Simulation summary

Crystal  Symmetry  Case  lab value  Theory  Remark  Result
tetragonal Mg(NO₃)₂  I4̄2d, #122  -  Mg(NO3)2 (cubic, Pa-3): density 2.3 g/cm³ (298 K)  DFT-PBE  -  ρ_calc 1.77 g cm⁻³; formation energy ΔE_cp relative to the most competing phases 22 meV per atom; energy of cohesion 4.29 eV per atom
SnSSe  -  2D sheet  -  DFT-PBEsol  doubtful: the gap is so narrow that the bands may be crossed or inverted  calculated band gap 0.1 eV
rhombohedral La₂NS  R3̄m, #166  -  -  DFT (r2SCAN)  -  E_f -2.0 eV per atom
trigonal ordered Mg₀.₅Cd₀.₅S  P3m1, #156  -  -  DFT-PBEsol  -  calculated smallest direct gap 1.898 eV
pyrochlore-type La₂Zr₂O₇  -  -  -  DFT (r2SCAN)  -  net magnetization 0.0 μB per atom
tetragonal BaAl₂Te₄  I422, #97  element: Ba  -  PBEsol, harmonic  -  DFT-PBEsol per-axis ⟨u²⟩^(1/2) of Ba at T = 298 K 0.135 Å
NaCe2N3  Immm  -  -  hybrid DFT (HSE06)  -  calculated band gap 2.2 eV
rhombohedral Na₂TiTeO₆  R3, #146  -  -  DFT (r2SCAN)  -  ρ_calc 4.26 g cm⁻³; formation energy ΔE_cp relative to the most competing phases -41 meV per atom; energy of cohesion 4.74 eV per atom
hexagonal BaAu₅  P6/mmm, #191  -  volume 21.23 Å³/atom (diffraction)  DFT-PBEsol  -  cell volume per atom 21 Å³/atom
tetragonal LaRh₂Si₂  I4/mmm, #139  -  -  DFT-PBEsol  -  E_f -1.1 eV per atom
monoclinic Pb₃HS₃Br  Cm, #8  -  -  r²SCAN+rVV10  -  E_f -0.6 eV per atom
orthorhombic KIO₃  Pna2₁, #33  -  KIO3 (P1): optical gap 4.02 eV (single crystal, 298 K, optical absorption edge)  DFT (r2SCAN)  -  calculated band gap 3.4 eV
monoclinic Rb₂Ba₄S₅  P2/m, #10  -  -  r²SCAN+rVV10  -  calculated direct band gap 1.89 eV
rock-salt TlCl  Fm3̄m, #225  -  TlCl (Pm-3m): bulk modulus 23.5 GPa  DFT (r2SCAN)  -  B_0 22 GPa
monoclinic PdZr₂Se₄  Pm, #6  -  -  DFT (r2SCAN)  -  average electron effective mass 0.50 m₀
KZnHF2  P4/mmm  -  -  DFT (r2SCAN)  -  E_f -1.9 eV per atom
hexagonal Mg₁₄AgSb  P6̄m2, #187  under uniaxial strain of -2% in the [0001] direction  -  DFT (r2SCAN)  -  cell volume per atom 21 Å³/atom
triclinic KSnF₃  P1̄, #2  -  volume 19.00 Å³/atom (293 K, diffraction)  DFT (r2SCAN)  -  cell volume per atom 19 Å³/atom
cubic Ca₃YH₉  Pm3̄m, #221  -  -  DFT-PBE  -  E_f -0.5 eV per atom
vacancy-ordered double perovskite Cs₂SnCl₆  -  ε_biax = -0.5% in the (001) plane  -  AM05  doubtful  directional harmonic mean hole mass ⟨1/m_h*⟩⁻¹ 2.053 m₀
AlB2-type NbB2  P6/mmm  -  resistivity 12 μΩ cm (C32, hexagonal), resistivity 32 μΩ cm (300 K), electron–phonon coupling constant 0.36 (polycrystal, by McMillan's formula, McMillan formula from calorimetric Tc and Debye temperature)  DFT (r2SCAN)  -  lowest optical phonon frequency at Γ (imaginary shown as negative) 426.2 cm^-1; ab-plane electron-phonon resistivity at room temperature 9.848 uOhm cm; phonon-limited resistivity along the c axis at room temperature 9.832 uOhm cm; electron-phonon mass enhancement parameter λ 0.800; conduction-electron mean free path at room temperature 6.695 nm
hexagonal NiTe  -  under uniaxial strain of -2% in the [0001] direction  -  PET-OMat-S (machine-learned potential)  -  lowest optical phonon frequency at Γ (imaginary shown as negative) 93.58 cm^-1
cubic Ce₃AlCl₃  Pm3̄m, #221  -  -  DFT (r2SCAN)  -  largest atomic magnetic moment 1.08 μ_B; μ_0M 0.06 T; spin polarization ratio at the Fermi energy (absolute value) 17 %
Th2NiBi2F2  P-4m2  -  -  hybrid DFT (HSE06)  -  calculated band gap 0.0 eV
monoclinic Lu₂HfSe₄S  C2/m, #12  -  -  r²SCAN+rVV10  -  calculated band gap 1.0 eV
LiInSi  F-43m  -  -  DFT-PBEsol  -  cell volume per atom 20 Å³/atom
triclinic Ca₄Fe₄O₁₁  P1, #1  -  -  DFT (r2SCAN)  -  largest atomic magnetic moment 3.61 μ_B; μ_0M 0.43 T; spin polarization ratio at the Fermi energy (absolute value) 9 %; energy gain of the FM state over the most stable alternative spin configuration -143.5 meV per magnetic atom
rhombohedral NaO₃Br  R3m, #160  -  -  DFT-PBEsol  -  average electron effective mass 0.60 m₀
monoclinic ordered SnS₀.₅Se₀.₅  P2₁/m, #11  2D sheet, N = 2 layers  -  rev-vdW-DF2  -  cleavage energy 0.5 J m⁻²
tetragonal VCd₃  I4/mmm, #139  -  -  PET-OMat-S (machine-learned potential)  doubtful: it relaxed to a cell whose proportions differ from the given one's by over 8%  B_0 60 GPa
In  I4/mmm  at 1 GPa  In (tetragonal, I4/mmm) at ambient pressure: a = 3.253 Å  DFT-PBEsol  doubtful: the cell's symmetry or starting geometry may have kept it from a lower structure  a-axis length 3.343 Å; c 4.483 Å; average nearest-neighbor distance ⟨d_NN⟩ 3.258 Å; minimum first-shell coordination distance d_min of In 3.258 Å; maximum first-shell In–neighbour separation r_max 3.343 Å
orthorhombic OsB₂  -  (110) surface  -  r²SCAN+rVV10  -  vacuum work function 5.6 eV